Q: What does DFT-r2SCAN give for NiCaGe (space group P4/nmm)?
A: The resistivity times mean free path along worst axis is 29.5 ×10⁻¹⁶ Ω m².

Q: What does r2SCAN+rVV10 give for Rb2GeOSe2 (space group C2/m)?
A: The distance to the next valence band is 0.00 eV.

Q: What does r2SCAN+U+rVV10 give for VSnGa2O4 (space group P1)?
A: The largest atomic moment is 1.50 μB, the magnetisation is 0.00 T, the size of the spin polarisation at Fermi level is 0.00 % and the lead of parallel spins over the best other order is -14 meV per magnetic atom.

Q: What does Boltzmann transport with scattering in proportion to the density of states (r2SCAN's bands fitted to HSE06's, with spin-orbit coupling) give for ZnSb2 (space group P41212) (temperature: 600, bands: hse06, doping: 19)?
A: The Seebeck coefficient with 10¹⁹ electrons per cm³ at 600 K, with scattering in proportion to the density of states is -374 μV/K and the Seebeck coefficient with 10¹⁹ holes per cm³ at 600 K, with scattering in proportion to the density of states is 281 μV/K.

Task: estimate the DFT-r2SCAN result for Al4Ir5Ti (space group P4/mmm).
Answer: plasma frequency 4.64 eV, rms Fermi velocity 7.29 ×10⁵ m/s, resistivity times mean free path 19.1 ×10⁻¹⁶ Ω m², lowest plasma frequency 4.33 eV, highest plasma frequency 4.79 eV and resistivity times mean free path along best axis 18.4 ×10⁻¹⁶ Ω m²

Q: What does DFT-r2SCAN give for ScBeLa3S7 (space group P63)?
A: The shear modulus is 32 GPa and the Young's modulus is 82 GPa.

Q: What does DFT-r2SCAN give for PtZrY (space group Pnma)?
A: The permittivity at 633 nm (ε1) is 2.2 and the permittivity at 633 nm (ε2) is 18.

Task: estimate the DFT-HSE06 result for Sn3Cd2O8 (space group P4332).
Answer: theoretical least direct gap 3.14 eV, theoretical band gap with spin-orbit coupling 3.13 eV, density 6.32 g/cm³ and energy above competing phases 31 meV/atom

Q: What does DFT-r2SCAN give for ordered Mg0.75Zn0.25O (space group Cm) (at 300 K)?
A: The lattice thermal conductivity (a) is 32 W/(m K), the lattice thermal conductivity (b) is 41 W/(m K) and the lattice thermal conductivity (c) is 31 W/(m K).

Task: estimate the r2SCAN+rVV10 with HSE06 band edges result for the orthorhombic TiP2S6(110)/hexagonal CdSe(10-10) interface.
Answer: valence offset (film less substrate) -0.611 eV and conduction offset (film less substrate) 0.258 eV

Task: estimate the r2SCAN + spin-orbit coupling result for SnPdS (space group Pca21) (remark: The undoped crystal's own electrons and holes change the coefficient by 10 μV/K or more up to 10¹⁹ per cm³ at 300 K, up to 10²⁰ at 600 K and up to 10²⁰ at 900 K, and the second set's often at heavier doping and lower temperature too. Those values, of which some even have their sign reversed, hang on the gap, and on giving electrons and holes the same relaxation time. r2SCAN usually makes a gap too narrow. HSE06 gives these bands a gap of 0.33 eV).
Answer: undoped conductivity over relaxation time (300 K) 0.13 ×10¹⁸ per Ω m s, undoped conductivity over relaxation time (600 K) 2.0 ×10¹⁸ per Ω m s and undoped conductivity over relaxation time (900 K) 6.3 ×10¹⁸ per Ω m s

Task: estimate the r2SCAN with the coupling to phonons result for InMoN2 (space group P3m1) (spin-orbit: if heavy).
Answer: Sommerfeld coefficient γ in r2SCAN, with any correction for spin-orbit coupling 6.65 mJ/(mol K²)

Task: estimate the DFT-r2SCAN result for Rb3SeF7 (space group P4/mbm).
Answer: bulk modulus 28 GPa

Q: What does DFT-HSE06 give for NbInRa2O6 (space group Fm-3m)?
A: The theoretical band gap is 5.07 eV.

Task: estimate the DFT-r2SCAN result for NbInO3 (space group R-3).
Answer: highest polar longitudinal frequency 770 cm-1

Task: estimate the PET-OMat-S (machine-learned potential) result for ordered LiIn0.5Al0.5SSe (space group C2).
Answer: lowest optical phonon at the zone centre (negative if imaginary) 78.31 cm⁻¹

Task: estimate the DFT-r2SCAN result for BaCuF6 (space group P-1).
Answer: energy above hull 2 meV/atom, cohesive energy 3.87 eV/atom and density 4.86 g/cm³

Q: What does PBEsol ΔSCF, scaled to measurement give for HfMgSr3Si3O12 (space group Ia-3)?
A: The estimated energy of Ce³⁺'s lowest 4f-5d absorption is 2.61 eV.

Task: estimate the DFT-r2SCAN result for a (11-20) slab of AgInS2 (AIS) (space group P3m1).
Answer: surface energy 0.38 J/m2

Task: estimate the DFT-r2SCAN result for Mn2Sr2O5 (space group Cmmm).
Answer: mean field temperature 594 K, Curie Weiss temperature -170 K and fastest magnon speed 26 km/s

Q: What does Boltzmann transport at a constant relaxation time (r2SCAN's bands fitted to HSE06's, with spin-orbit coupling) give for CuBiTe2 (space group R3m) (temperature: 300, bands: hse06, doping: 20)?
A: The Seebeck coefficient with 10²⁰ electrons per cm³ at 300 K from the bands alone is -41 μV/K, the conductivity mass with 10²⁰ electrons per cm³ at 300 K is 0.25 mₑ, the complexity factor with 10²⁰ electrons per cm³ at 300 K is 1.3, the Seebeck coefficient with 10²⁰ holes per cm³ at 300 K from the bands alone is 120 μV/K, the conductivity mass with 10²⁰ holes per cm³ at 300 K is 0.42 mₑ and the complexity factor with 10²⁰ holes per cm³ at 300 K is 3.5.

Task: estimate the DFT-r2SCAN result for RhRu4Zr5 (space group P4/mmm).
Answer: shear modulus 77.5 GPa, Young's modulus 205 GPa, Poisson ratio 0.32, density 9.21 g/cm³, hydrostatic bulk modulus 190 GPa and universal anisotropy index 0.29

Q: What does PBEsol+DMFT give for Ti replacing In in InS (indium(II) sulfide) (space group Pnnm) (25% Ti)?
A: The largest lasting moment of a d shell in the paramagnet is 0.723 μB and the largest instantaneous moment of a d shell is 1.608 μB.

Q: What does r2SCAN+rVV10 give for a (20-3) slab of Sn2ZrSe4 (space group C2/m)?
A: The surface energy is 0.17 J/m2.